Calculated properties

crystal, symmetry, system, method, result, experiment
triclinic FeCoF6, #2, -, r²SCAN+U, volume 14.7 A^3/atom, -
alpha-aluminium phosphate, -, -, DD-r²SCANH, calculated band-gap energy 10.52 eV, AlPO4 (phase not stated): optical gap = 8.1 eV
NiAgCu2, I4/mmm, -, MACE-MPA-0 (machine-learned potential), minimum optical phonon frequency ω_min at the Γ point (imaginary modes negative) 123.6 cm⁻¹, -
orthorhombic Eu2Ge, #62, -, GGA-PBE, formation enthalpy -0.62 eV per atom, -
KBeSb, P63/mmc, start: r²SCAN, GW (G0W0@r²SCAN), calculated band-gap energy 1.82 eV, -
chloromagnesite (magnesium chloride), -, -, "a hybrid's calculation of manganese's light (HSE06 ΔSCF on r²SCAN+U's structure, scaled to measurement)", Mn²⁺ photoluminescence (PL) energy 1.91 eV, -
LaAuGe, P63mc, -0.75% biaxial strain in the (0001) plane, r²SCAN+SOC, strain energy E_s 1.239 meV atom⁻¹; direction-averaged in-plane stress σ_ip (positive for tension) -1.140 GPa, -
monoclinic AuCuNa4Sb2, #12, -, r²SCAN+rVV10, hole effective mass in the heaviest direction 1.15 m0; vertical energy spacing from the valence band edge to the next band below 0.41 eV; smallest splitting between the lowest and next conduction bands near the conduction band minimum 0.02 eV; minimum VB1–VB2 splitting over states near the VBM 0.18 eV; mean effective mass m* of the heavier charge carrier 0.42 m0; contrast in directionality between electrons and holes 9.8, -
CsSc(CO3)2, R-3m, -, HSE, clamped-ion dielectric permittivity ε(∞) 2.63; min. optical phonon freq. (Γ point) -37 cm⁻¹; highest optical phonon frequency for q → 0 including the nonanalytic term 1621 cm⁻¹, -
anti-La2O3-type Mg3Sb2, -, -, SevenNet-l3i5+D3(BJ) (machine-learned potential), formation enthalpy -0.34 eV per atom, formation enthalpy = -68.1 kcal/mol
He2FeSiF6, I4/mmm, -, r²SCAN+U, max. atomic moment 3.49 μ_B; μ_0M 0.00 T; energetic preference for ferromagnetism over the lowest-lying alternative ordering -2 meV per magnetic atom, -
kyawthuite (bismuth antimonate), #15, -, a fit to the RPA's screening (on r²SCAN's bands), screening wavenumber 1.38 Å⁻¹, -
cubic PdHgCs2Cl6, #225, -, r²SCAN, max. atomic moment 0.83 μ_B; μ_0M 0.00 T; abs((N_↑ − N_↓)/(N_↑ + N_↓)) at E_F 0.0 %; energetic preference for ferromagnetism over the lowest-lying alternative ordering -63 meV per magnetic atom, -
orthorhombic CuSiPS, #29, -, r²SCAN, formation enthalpy -0.43 eV per atom, -
La2PI2, P-3m1, -, vdW-DF-cx, energy of exfoliation 14.7 meV Å⁻², -
tetragonal WLiH4, #141, -, r²SCAN, net magnetic moment μ 0.00 μ_B/atom, -